Calculated properties

At the HSE06+SOC level, Ge0.875Sn0.125/Si0.15625Ge0.84375 on Si0.5Ge0.5(001) shows an electron barrier from the first layer into the second of 0.0800 eV, a hole barrier from the first layer into the second of 0.420 eV and a calculated second layer's gap of 0.794 eV.

At the r2SCAN meta-GGA level, Cu₂HgO₄ (copper mercury oxide) [I4₁/a] (at T = 300 K) shows a lattice thermal conductivity within one 100 nm grain (a) of 3.2 W/(m K), a lattice thermal conductivity within one 100 nm grain (b) of 3.2 W/(m K) and a lattice thermal conductivity within one 100 nm grain (c) of 4.5 W/(m K).

At the GGA-PBEsol level, intermetallic TiV₂Ir [P4₂/mmc] (remark: without LO-TO splitting) shows a highest zone-center phonon of 373 cm-1.

At the HSE06 hybrid DFT level, demartinite (potassium fluorosilicate) shows a calculated band gap of 10.0 eV. As measured, K2SiF6 (Fm-3m) has an optical gap of 9.6 eV (powder, 7.3 K, exciton peak in synchrotron VUV luminescence excitation spectrum).

According to r2SCAN meta-GGA, intermetallic Sr₄InGa₃ [Pmm2] has an elastic constant (C44) of 20.3 GPa, an elastic constant (C55) of 17.0 GPa and an elastic constant (C66) of 26.9 GPa.

According to r2SCAN+rVV10, Cs₃CeEr₃Se₈ (cesium cerium erbium selenide) [R3̄m] (remark: 4f levels left out) has an energy above hull of 13 meV/atom and a density of 5.56 g/cm³.

At the r2SCAN+rVV10 shifted to the HSE06 gap level, C₁₆H₃₂CoN₂O₁₆P₄ [P1̄] shows a refractive index at 589 nm (at 30° from b) of 1.48, a refractive index at 589 nm (along c) of 1.58 and a refractive index at 589 nm (at 46° from a) of 1.60.

At the r2SCAN meta-GGA level, Ti₃TaN₄ (titanium tantalum nitride) [R3̄m] shows a density of 8.08 g/cm³, an energy above competing phases of 91 meV/atom, a cohesive energy of 6.85 eV/atom and a states at Fermi level of 0.42 per eV per atom.

At the Boltzmann equation in r2SCAN+rVV10 level, Ba₃BiN (barium bismuth nitride) [P6₃/mmc] shows a share of the lattice thermal conductivity that is tunnelling between modes at 300 K by the Boltzmann equation in r2SCAN of 7.85 %, a ratio of the best direction's lattice thermal conductivity to the worst's at 300 K by the Boltzmann equation in r2SCAN of 3.12, a lattice thermal conductivity in its worst direction at 300 K by the Boltzmann equation in r2SCAN of 0.89 W/(m K), a mean width of the phonons, as a share of their frequency, at 300 K by the Boltzmann equation in r2SCAN of 4.23 % and a mean lattice thermal conductivity at 300 K by the Boltzmann equation in r2SCAN of 1.52 W/(m K).

According to r2SCAN meta-GGA, BaPd₂SnAs (barium palladium tin arsenide) [P4/nmm] has a mean Bader charge (Ba) of 1.28 e, a mean Bader charge (Pd) of -0.53 e, a mean Bader charge (Sn) of 0.20 e and a mean Bader charge (As) of -0.43 e.

According to HSE06 hybrid DFT, CdS(100) [F4̄3m] on CdSnP₂(100) [I4̄2d], coincidence cell 2 (remark: not checked against measurements) has a valence offset (film less substrate) of -0.69 eV and a conduction offset (film less substrate) of 0.21 eV.

At the r2SCAN meta-GGA level, intermetallic Sr₂MgZn₃In₄ [P4̄m2] (remark: metallic, and in good metals electrons carry most of the heat) shows a bulk over shear modulus of 2.04, a longitudinal sound speed of 3.69 km/s, a transverse sound speed of 2.01 km/s, a mean sound speed of 2.24 km/s, a Debye temperature of 229 K and a minimum lattice thermal conductivity of 0.51 W/(m K).

According to r2SCAN meta-GGA, BaScNi₄P₄ (barium scandium nickel phosphide) [P4/mmm] has a colour CIELAB (L*) of 68, a colour CIELAB (a*) of -3, a colour CIELAB (b*) of -9 and a colour CIELAB (C*) of 9.

According to r2SCAN+rVV10, (HCl)(HI) [Cm] has a quadrupole coupling size (Cl) of 56.2 MHz and a highest NQR line (Cl) of 28.2 MHz.

At the r2SCAN meta-GGA level, intermetallic Y₃MgPd₁₂ [P4/mmm] shows a resistivity times mean free path along worst axis of 19.8 ×10⁻¹⁶ Ω m².

According to r2SCAN+rVV10, SnF₄(001) [I4/mmm]/MoS₂(0001) [P6₃/mmc] has a work of separation of 0.220 J/m², a shortest distance across of 3.04 Å and an interface dipole of 1.29 eV.

At the r2SCAN with HSE06 band edges level, a native cadmium interstitial in brannerite-type cadmium metavanadate [C2/m] (remark: further charges may be stable) shows a transition level above valence band (+2/+1) of 2.47 eV, a transition level below conduction band (+2/+1) of 1.22 eV, a transition level above valence band (+1/0) of 2.73 eV and a transition level below conduction band (+1/0) of 0.95 eV.

At the r2SCAN+rVV10 level, La₃Te₄ (lanthanum telluride) [I4̄3d] (remark: metallic, and in good metals electrons carry most of the heat) shows an electronic thermal conductivity by Wiedemann Franz at 300 K (r2SCAN) of 2.8 W/(m K), a bulk over shear modulus of 2.27, a longitudinal sound speed of 3.64 km/s, a transverse sound speed of 1.92 km/s, a mean sound speed of 2.14 km/s, a Debye temperature of 201 K and a minimum lattice thermal conductivity of 0.41 W/(m K). Experimentally, it has a Debye temperature of 205 K (calorimetric, low-temperature heat capacity).

According to r2SCAN meta-GGA, the (3 2 1) face of intermetallic Ir₄Zn₃Ga [Im3̄m] has a surface energy of 2.2 J/m2.

At the r2SCAN meta-GGA level, SrTi2Ir2 [I4/mmm] shows a field gradient Vzz (Sr) of 3.20 ×10²¹ V/m², a field gradient's asymmetry (Sr) of 0.00, a quadrupole coupling size (Sr) of 23.6 MHz, a highest NQR line (Sr) of 3.94 MHz, a field gradient Vzz (Ti) of 4.11 ×10²¹ V/m² and a field gradient's asymmetry (Ti) of 0.00.

At the DFT-LDA level, tetragonal calcium chloride shows a volume of 26 Å³/atom. As measured, CaCl2 (Pnnm) has a volume of 28.09 Å³/atom (diffraction).

According to r2SCAN+rVV10, the HfO₂(001) (tetragonal zirconia type)–Pd(111) interface (remark: this method failed a lab check: a work of adhesion's change between two substrates) has a work of separation of 1.14 J/m², a work of adhesion (at most twice the metal's surface energy) of 1.14 J/m² and a contact angle of 113 degrees.

At the HSE06+SOC level, conduction electrons in Y₃Pd₂Si₃ (yttrium palladium silicide) [Cmcm] shows a Seebeck coefficient at 900 K (doping 1e+18 per cm³) of 11 μV/K, a Seebeck coefficient at 900 K (doping 1e+19 per cm³) of 11 μV/K, a Seebeck coefficient at 900 K (doping 1e+20 per cm³) of 11 μV/K and a Seebeck coefficient at 900 K (doping 1e+21 per cm³) of 11 μV/K.

At the r2SCAN meta-GGA level, Ni9Ga2Ge [P4/mmm] shows a shear modulus of 100 GPa, a Young's modulus of 259 GPa, a Poisson ratio of 0.29, a density of 9.26 g/cm³, a hydrostatic bulk modulus of 207 GPa and a universal anisotropy index of 0.53.